According to HSE06, monoclinic NaTl3Ce2Se6 [C2/m, #12] has a calculated minimum direct energy gap of 1.16 eV, a calculated Eg (with SOC) of 1.04 eV and a calculated lowest direct bandgap including spin-orbit interaction of 1.04 eV.
At the HSE06 level, orthorhombic SnWO4 (tin(II) tungstate) [Cmmm, #65] shows a calculated minimum direct energy gap of 1.34 eV. Measurements on SnWO4 (β, P213) find an optical gap of 2.91 eV (powder, microcubes).
At the HSE06 level, CdCl2-type nickelous chloride [R-3m, #166] shows a calculated minimum direct energy gap of 4.35 eV. Measurements on NiCl2 (R-3m) find a band gap of 4.7 eV.
At the HSE06 level, monoclinic Tl3Ac2PuSe6 [C2/m, #12] shows a calculated minimum direct energy gap of 2.38 eV.
According to HSE06, Rb2SnCl6 [Fm-3m] has a calculated minimum direct energy gap of 3.80 eV. Experimentally, it has an optical gap of 4.42 eV (powder, diffuse reflectance).
According to HSE06, hexagonal SrCuSb [P63/mmc, #194] has a calculated minimum direct energy gap of 0.99 eV, a calculated Eg (with SOC) of 0.22 eV and a calculated lowest direct bandgap including spin-orbit interaction of 0.81 eV.
At the HSE06 level, triclinic Se2O3F2 [P-1, #2] shows a calculated minimum direct energy gap of 5.30 eV and a calculated Eg (with SOC) of 5.13 eV.
According to r2SCAN+rVV10, monoclinic RbK3Na2Cl6 [C2/m, #12] has a calculated minimum direct energy gap of 5.62 eV.